Mg$_3$As$_2$ in #12 by PET-OMAD-S (machine-learned potential) → G$_{VRH}$ 24.56 GPa, aggregate Young's modulus Y (VRH) 63.99 GPa, highest Gamma-point phonon wavenumber of the calculated cell 344.5 1/cm, VRH Poisson's ratio 0.303, longitudinal wave velocity of the polycrystalline aggregate 4.962 km s⁻¹, transverse wave speed c$_T$ in a polycrystalline solid 2.639 km s⁻¹
NaInSe$_2$ in #166, +3.6% biaxial strain in the (0001) plane by DFT-PBEsol → G$_{VRH}$ 20.82 GPa, aggregate Young's modulus Y (VRH) 51.70 GPa, stiffness matrix element C11 67.48 GPa, stiffness matrix element C12 24.53 GPa, stiffness matrix element C13 18.38 GPa
CrFeC$_2$ in #187 by PET-OMat-S (machine-learned potential) → G$_{VRH}$ 88.54 GPa, aggregate Young's modulus Y (VRH) 237.3 GPa, highest Gamma-point phonon wavenumber of the calculated cell 680.6 1/cm, VRH Poisson's ratio 0.340, longitudinal wave velocity of the polycrystalline aggregate 7.953 km s⁻¹, transverse wave speed c$_T$ in a polycrystalline solid 3.914 km s⁻¹
YGa2 in P6/mmm by PET-OMAD-S (machine-learned potential) → G$_{VRH}$ 54.07 GPa, aggregate Young's modulus Y (VRH) 130.1 GPa, stiffness matrix element C11 172.9 GPa, stiffness matrix element C12 53.70 GPa, stiffness matrix element C13 32.92 GPa, stiffness matrix element C33 101.2 GPa
BN in F-43m by PET-OMAD-S (machine-learned potential) → G$_{VRH}$ 337.4 GPa, aggregate Young's modulus Y (VRH) 773.1 GPa, stiffness matrix element C11 708.0 GPa, stiffness matrix element C12 191.6 GPa, stiffness matrix element C44 403.5 GPa, VRH Poisson's ratio 0.146; vs measured: shear modulus 405 GPa (cubic (c-BN)), Young's modulus 850 GPa (cubic, polycrystal, bulk, 100 nm indent depth, nanoindentation), C11 820 GPa (cubic (c-BN)), C12 190 GPa, C44 480 GPa (cubic), Poisson's ratio 0.12 (single crystal, dense-aggregate value from single-crystal elastic constants)
antifluorite Li$_2$Te by DFT-PBEsol → G$_{VRH}$ 18.82 GPa, aggregate Young's modulus Y (VRH) 45.88 GPa, stiffness matrix element C11 48.14 GPa, stiffness matrix element C12 16.79 GPa, stiffness matrix element C44 21.25 GPa
ordered In$_{0.5}$Ga$_{0.5}$O in #166 by DFT-PBEsol → G$_{VRH}$ 74.61 GPa, aggregate Young's modulus Y (VRH) 191.0 GPa, stiffness matrix element C11 256.0 GPa, stiffness matrix element C12 92.18 GPa, stiffness matrix element C13 57.67 GPa, stiffness matrix element C33 386.4 GPa
BeZnSe2 in P-4m2 by DFT-PBEsol → G$_{VRH}$ 38.32 GPa, aggregate Young's modulus Y (VRH) 97.74 GPa, highest Gamma-point phonon wavenumber of the calculated cell 518.7 1/cm, formation energy referenced to the F$\bar{4}$3m phases of ZnSe and BeSe 25.09 meV atom⁻¹, VRH Poisson's ratio 0.275, longitudinal wave velocity of the polycrystalline aggregate 4.997 km s⁻¹
cubic Na$_2$S, at 6 GPa by DFT-PBEsol → G$_{VRH}$ 20.39 GPa, aggregate Young's modulus Y (VRH) 54.29 GPa, stiffness matrix element C11 79.47 GPa, stiffness matrix element C12 40.76 GPa, stiffness matrix element C44 21.11 GPa; vs measured: Na2S (antifluorite, Fm-3m) at ambient pressure: C11 81.4 GPa, C12 33.4 GPa, C44 21.3 GPa
LaLu$_5$Sc$_2$O$_{12}$ in #8 by MACE-MPA-0+D3(BJ) (machine-learned potential) → G$_{VRH}$ 58.33 GPa, aggregate Young's modulus Y (VRH) 154.1 GPa, highest Gamma-point phonon wavenumber of the calculated cell 628.7 1/cm, VRH Poisson's ratio 0.321, longitudinal wave velocity of the polycrystalline aggregate 5.201 km s⁻¹, transverse wave speed c$_T$ in a polycrystalline solid 2.673 km s⁻¹
TlYTe$_2$ in #166 by DFT-PBEsol → G$_{VRH}$ 21.66 GPa, aggregate Young's modulus Y (VRH) 54.07 GPa, stiffness matrix element C11 62.15 GPa, stiffness matrix element C12 16.93 GPa, stiffness matrix element C13 26.13 GPa
rock-salt LiI by DFT-PBEsol → G$_{VRH}$ 15.06 GPa, aggregate Young's modulus Y (VRH) 36.99 GPa, stiffness matrix element C11 42.75 GPa, stiffness matrix element C12 12.67 GPa, stiffness matrix element C44 15.07 GPa, highest Gamma-point phonon wavenumber of the calculated cell 173.1 1/cm; vs measured: shear modulus 10.89 GPa (rock salt, single crystal, 295 K, Hill average of single-crystal constants, ultrasonic pulse), Young's modulus 27.45 GPa (NaCl structure, polycrystal, 298 K, Voigt-Reuss-Hill average of single-crystal constants, from single-crystal elastic constants), C11 28.5 GPa (single crystal, 298 K), C12 14 GPa (300 K), C44 13.5 GPa (300 K)
InBN$_2$ in #115 by PET-MAD-S 1.6 (machine-learned potential) → G$_{VRH}$ 100.6 GPa, aggregate Young's modulus Y (VRH) 262.0 GPa, stiffness matrix element C11 386.6 GPa, stiffness matrix element C12 72.42 GPa, stiffness matrix element C13 164.7 GPa, stiffness matrix element C33 445.6 GPa
B3 BeTe by DFT-PBEsol → G$_{VRH}$ 41.33 GPa, aggregate Young's modulus Y (VRH) 101.2 GPa, stiffness matrix element C11 101.6 GPa, stiffness matrix element C12 40.85 GPa, stiffness matrix element C44 50.80 GPa; vs measured: BeTe (F-43m): C11 89 GPa (film, Raman frequencies of folded acoustic phonons)
Na2ICl in P4/mmm by DFT-PBEsol → G$_{VRH}$ 10.78 GPa, aggregate Young's modulus Y (VRH) 27.33 GPa, highest Gamma-point phonon wavenumber of the calculated cell 195.1 1/cm, VRH Poisson's ratio 0.267, longitudinal wave velocity of the polycrystalline aggregate 3.325 km s⁻¹, transverse wave speed c$_T$ in a polycrystalline solid 1.874 km s⁻¹
calcite-type ScBO$_3$ by PET-OMAD-S (machine-learned potential) → G$_{VRH}$ 77.18 GPa, aggregate Young's modulus Y (VRH) 200.6 GPa, stiffness matrix element C11 328.0 GPa, stiffness matrix element C12 130.6 GPa, stiffness matrix element C13 110.2 GPa, stiffness matrix element C33 196.8 GPa
YScGaN3 in P3m1 by PET-MAD-S 1.6 (machine-learned potential) → G$_{VRH}$ 83.81 GPa, aggregate Young's modulus Y (VRH) 218.8 GPa, stiffness matrix element C11 345.3 GPa, stiffness matrix element C12 135.1 GPa, stiffness matrix element C13 87.06 GPa, stiffness matrix element C33 376.0 GPa
AlBPSb in #156 by MACE-MPA-0 (machine-learned potential) → G$_{VRH}$ 41.04 GPa, aggregate Young's modulus Y (VRH) 106.3 GPa, stiffness matrix element C11 155.1 GPa, stiffness matrix element C12 66.87 GPa, stiffness matrix element C13 42.54 GPa, stiffness matrix element C33 164.0 GPa
chalcopyrite CdSnAs$_2$ by DFT-PBEsol → G$_{VRH}$ 23.85 GPa, aggregate Young's modulus Y (VRH) 62.47 GPa, stiffness matrix element C11 75.48 GPa, stiffness matrix element C12 44.52 GPa, stiffness matrix element C13 44.40 GPa, stiffness matrix element C33 74.60 GPa; vs measured: Young's modulus 75 GPa
half-Heusler LiZnAs in F-43m by PET-OMAD-S (machine-learned potential) → G$_{VRH}$ 41.48 GPa, aggregate Young's modulus Y (VRH) 100.3 GPa, stiffness matrix element C11 103.3 GPa, stiffness matrix element C12 34.75 GPa, stiffness matrix element C44 47.11 GPa, VRH Poisson's ratio 0.210
cubic BaF$_2$, at 4 GPa by DFT-PBEsol → G$_{VRH}$ 26.54 GPa, aggregate Young's modulus Y (VRH) 71.79 GPa, stiffness matrix element C11 114.0 GPa, stiffness matrix element C12 64.82 GPa, stiffness matrix element C44 27.94 GPa; vs measured: BaF2 (C1, Fm-3m) at ambient pressure: C11 92 GPa (single crystal, 300 K); BaF2 (Fm-3m) at ambient pressure: Young's modulus 65.8 GPa, C12 41.57 GPa (single crystal, 298 K), C44 25.3 GPa (293 K); BaF2 (frankdicksonite, Fm-3m) at ambient pressure: shear modulus 25.1 GPa (298 K)
CaNi$_2$Si$_2$ in #139 by PET-OMAD-S (machine-learned potential) → G$_{VRH}$ 51.58 GPa, aggregate Young's modulus Y (VRH) 133.5 GPa, stiffness matrix element C11 187.9 GPa, stiffness matrix element C12 41.46 GPa, stiffness matrix element C13 86.93 GPa, stiffness matrix element C33 169.1 GPa
Ge2HfSiN4O2 in P1 by MACE-MPA-0+D3(BJ) (machine-learned potential) → G$_{VRH}$ 41.73 GPa, aggregate Young's modulus Y (VRH) 103.0 GPa, highest Gamma-point phonon wavenumber of the calculated cell 861.1 1/cm, VRH Poisson's ratio 0.234, longitudinal wave velocity of the polycrystalline aggregate 4.864 km s⁻¹, transverse wave speed c$_T$ in a polycrystalline solid 2.865 km s⁻¹
Cd2HgSeTe2 in I-4m2 by Stillinger-Weber (force field) → G$_{VRH}$ 20.48 GPa, aggregate Young's modulus Y (VRH) 53.46 GPa, stiffness matrix element C11 74.76 GPa, stiffness matrix element C12 26.81 GPa, stiffness matrix element C13 35.31 GPa, stiffness matrix element C33 67.68 GPa
Y4As3P in Pm-3m by DFT (LDA) → G$_{VRH}$ 59.85 GPa, aggregate Young's modulus Y (VRH) 147.1 GPa, highest Gamma-point phonon wavenumber of the calculated cell 246.0 1/cm, formation energy referenced to the Fm$\bar{3}$m phases of YAs and YP 6.886 meV atom⁻¹, VRH Poisson's ratio 0.229, longitudinal wave velocity of the polycrystalline aggregate 5.522 km s⁻¹
TiSiC2 in P3m1 by PET-OMAD-S (machine-learned potential) → G$_{VRH}$ 79.00 GPa, aggregate Young's modulus Y (VRH) 206.7 GPa, stiffness matrix element C11 323.1 GPa, stiffness matrix element C12 109.5 GPa, stiffness matrix element C13 131.7 GPa, stiffness matrix element C33 235.8 GPa
sphalerite-type CdTe, +0.8% uniaxial strain along [110] by DFT-PBEsol → G$_{VRH}$ 14.08 GPa, aggregate Young's modulus Y (VRH) 37.88 GPa, strain-induced change in total energy 0.237 meV atom⁻¹, uniaxial stress (+ tensile, − compressive) 0.313 GPa, VRH Poisson's ratio 0.346; vs measured: unstrained CdTe (F-43m): shear modulus 13.9 GPa (polycrystal), Young's modulus 35.9 GPa (ceramic, 298 K, hot pressed); unstrained CdTe (zincblende, F-43m): Poisson's ratio 0.41
ordered Ge$_{0.75}$Si$_{0.25}$ in #115 by DFT-PBEsol → G$_{VRH}$ 53.20 GPa, aggregate Young's modulus Y (VRH) 129.0 GPa, stiffness matrix element C11 153.9 GPa, stiffness matrix element C12 22.13 GPa, stiffness matrix element C13 48.48 GPa
NiPd$_3$ in #221 by MEAM (force field) → G$_{VRH}$ 56.28 GPa, aggregate Young's modulus Y (VRH) 153.7 GPa, highest Gamma-point phonon wavenumber of the calculated cell 219.4 1/cm, ΔH$_{mix}$ from the Fm$\bar{3}$m end members Ni and Pd 2.894 meV atom⁻¹, VRH Poisson's ratio 0.366, longitudinal wave velocity of the polycrystalline aggregate 4.868 km s⁻¹
ordered Sc$_{0.5}$In$_{0.5}$N in #123 by DFT-PBEsol → G$_{VRH}$ 121.1 GPa, aggregate Young's modulus Y (VRH) 301.0 GPa, stiffness matrix element C11 383.8 GPa, stiffness matrix element C12 82.56 GPa, stiffness matrix element C13 128.0 GPa
zinc-blende ZnSe, at 4 GPa by DFT-PBEsol → G$_{VRH}$ 28.25 GPa, aggregate Young's modulus Y (VRH) 76.17 GPa, stiffness matrix element C11 105.8 GPa, stiffness matrix element C12 72.29 GPa, stiffness matrix element C44 40.06 GPa; vs measured: ZnSe (F-43m) at ambient pressure: shear modulus 28.9 GPa (polycrystal, ultrasonic pulse-echo overlap), Young's modulus 70 GPa; ZnSe (cubic, F-43m) at ambient pressure: C11 85 GPa (single crystal, 298 K), C12 48.8 GPa (293 K), C44 39.84 GPa (single crystal, 300 K, ultrasonic)
HfMoN$_2$ in #187 by SevenNet-l3i5 (machine-learned potential) → G$_{VRH}$ 106.4 GPa, aggregate Young's modulus Y (VRH) 291.8 GPa, stiffness matrix element C11 487.4 GPa, stiffness matrix element C12 302.1 GPa, stiffness matrix element C13 315.6 GPa, stiffness matrix element C33 550.2 GPa